When BaYMgNbO6 [P1] is calculated with r2SCAN (remark: signs depend on the cell's orientation), the second-order nonlinear coefficient d12 is -3.49 pm/V, the second-order nonlinear coefficient d11 is 2.58 pm/V, the second-order nonlinear coefficient d22 is -2.03 pm/V, the second-order nonlinear coefficient d23 is 1.85 pm/V, the second-order nonlinear coefficient d13 is 1.44 pm/V and the second-order nonlinear coefficient d31 is -1.34 pm/V.

We ran r2SCAN on orthorhombic SrCaZnSi₃ [Fmmm, orthorhombic] and found that its imaginary part of the interband dielectric function at 3 eV is 15 and its imaginary part of the interband dielectric function at 5 eV is 8.3.

When BaSO3 (P21/m) is measured, the formation enthalpy is -282.5 kcal/mol (298 K). We ran r2SCAN on monoclinic BaSO₃ [P2₁/m, monoclinic] and found that its E_f is -2.4 eV atom⁻¹.

We ran r2SCAN+rVV10 on monoclinic Ag₂Ga₂TeSe₃ [C2, monoclinic] and found that its electron occupation of the 4d subshell per silver atom is 9.9, its VBM-referenced center of mass of the occupied Ag 4d partial DOS is -3.47 eV, its electron occupation of the 4s subshell per gallium atom is 1.1, its VBM-referenced center of mass of the occupied Ga 4s partial DOS is -7.49 eV, its electron occupation of the 4p subshell per gallium atom is 1.8 and its electron occupation of the 5s subshell per tellurium atom is 1.7.

We ran r2SCAN+rVV10 with HSE06 band edges on a substitutional F impurity at the Se site (F_Se) in rhombohedral Zn₂TeSe [R3m, rhombohedral] (in the growth that favours it most) and found that its formation energy E_f of the defect with charge +1 for a Fermi level at the top of the valence band is 0.62 eV and its formation energy E_f of the defect with charge -1 for a Fermi level at the top of the valence band is 2.88 eV.

Experiment gives LaCo2Si2 (I4/mmm) a volume of 16.27 Å³/atom (diffraction). When LaCo2Si2 [Fmmm] is calculated with SevenNet-l3i5 (machine-learned potential), the average volume per atom is 16 A^3/atom.

We ran r2SCAN+U on ZnMn11O16 [C222] and found that its electric field gradient V_zz at Zn is -1.45 ×10²¹ V/m², its Zn-site field-gradient asymmetry parameter is 0.11, its unsigned quadrupole coupling constant (QCC) of Zn is 4.29 MHz and its highest-frequency Zn NQR line is 1.28 MHz.

We ran LDA on Pt4Cu5Al3 [P3m1] and found that its mean density of states in a window of roughly ±0.4 eV centred on E_F is 0.335 states/eV per atom.